[HSE06] hexagonal zinc sulfide: theoretical smallest direct gap = 3.457 eV [expt.: band gap = 3.91 eV (2H, 2 K, gap at Gamma)]
[TASK] ordered Sc0.4In0.2Al0.4N (R-3m), biaxially strained by -3.6% in the (0001) plane, cell otherwise fixed: theoretical smallest direct gap = 2.269 eV
[rVV10] TlAlPAs (Pmm2), same cell size and shape as InAlPAs (remark: doubtful: the gap is so narrow that the bands may be crossed or inverted): theoretical smallest direct gap = 0.141 eV
[DD-RSH-CAM] Ag3TaSSe3 (R3m), -2.25% equibiaxial strain in (0001): theoretical smallest direct gap = 3.647 eV
[SCAN0] Hf3GeO8 (I-42m): theoretical smallest direct gap = 7.575 eV
[PBEsol] Ba2RhTaO6 (Fm-3m): theoretical smallest direct gap = 1.125 eV
[SCAN] LiAgGa2S4 (I-42m): theoretical smallest direct gap = 1.847 eV
[PBEsol] HfSeH2 (R3m) (remark: doubtful: two programs disagree under PBEsol): theoretical smallest direct gap = 0.505 eV
[M06-SX] Se2Br (C2/m): theoretical smallest direct gap = 2.139 eV
[HSE06] Cs2KInCl6 (R-3): theoretical smallest direct gap = 5.117 eV
[DD-RSH-CAM] GeF4 (germanium tetrafluoride) (I-43m), at a pressure of 2 GPa: theoretical smallest direct gap = 13.44 eV
[HSEsol] Mo2CrS2Se4 (P3m1), -2% equibiaxial strain in (0001) (remark: not the ground state; doubtful: the gap is so narrow that the bands may be crossed or inverted): theoretical smallest direct gap = 0.064 eV
[HSE06] ordered In0.75Ga0.25Sb (Pm): theoretical smallest direct gap = 0.188 eV
[HSE06] Ga6AlN7 (R3m): theoretical smallest direct gap = 3.220 eV
[optB88-vdW] Cd3Zn4S6Se (R3m): theoretical smallest direct gap = 1.085 eV
[HSE06] YRuO4(0 0 1) (P21/c), 7.2 Å thin film (remark: doubtful): theoretical smallest direct gap = 0.401 eV
[MS1] wurtzite MgS (P63mc): theoretical smallest direct gap = 4.432 eV
[HSEsol] BaAl2Ti2O8 (P-3): theoretical smallest direct gap = 6.488 eV, hole mass (harmonic mean over directions) = 3.714 m_e
[RS-DDH] Tl2HSBr (P21/m), ε_[100] = +2%, uniaxial: theoretical smallest direct gap = 2.791 eV
[evGW@r2SCAN] ordered Li4Sn0.5Ge0.5O4 (Amm2): theoretical smallest direct gap = 6.798 eV, median energy of the optical transitions = 13.61 eV
[HSE06] Ba2Bi2O2S3 (C2/m): theoretical smallest direct gap = 2.332 eV
[PBEsol] PbS2 (lead(IV) sulfide) (Pa-3): theoretical smallest direct gap = 1.017 eV
[PBE0] LiHS (lithium hydrosulfide) (Ama2), same cell size and shape as LiHSe: theoretical smallest direct gap = 5.311 eV
[HSE06] ordered Mg0.5Cd0.5Te (P-4m2), +2.4% equibiaxial strain in (001): theoretical smallest direct gap = 2.155 eV, energy relative to the unstrained cell = 4.470 meV/atom, mean in-plane stress, positive in tension = 0.904 GPa
[HSE03] ordered Sn0.125Si0.875 (I-42m), biaxially strained by -3% in the (001) plane, cell otherwise fixed: theoretical smallest direct gap = 1.006 eV
[LDA] In4SnO8 (C2/m) (remark: doubtful: it relaxed to a cell whose proportions differ from the given one's by over 8%): theoretical smallest direct gap = 1.147 eV
[r²SCAN] wolframite-type gallium tantalate: theoretical smallest direct gap = 4.287 eV
[HSE06] SbGaBr6 (R-3): theoretical smallest direct gap = 2.386 eV
[HISS] MgAlGaSnAs4 (I-4), at a pressure of 3 GPa: theoretical smallest direct gap = 2.262 eV
[SOGGA] GaTe (gallium telluride) (R3m): theoretical smallest direct gap = 0.575 eV [expt.: GaTe (P63/mmc): smallest direct gap = 1.45 eV (film, optical transmission)]
[GW (G₀W₀@PBE)] ordered Hf0.5Zr0.5O2 (P-4m2), -1.2% equibiaxial strain in (001): theoretical smallest direct gap = 6.076 eV
[rev-vdW-DF2] Ge3Cl2Br4 (P-3m1): theoretical smallest direct gap = 2.259 eV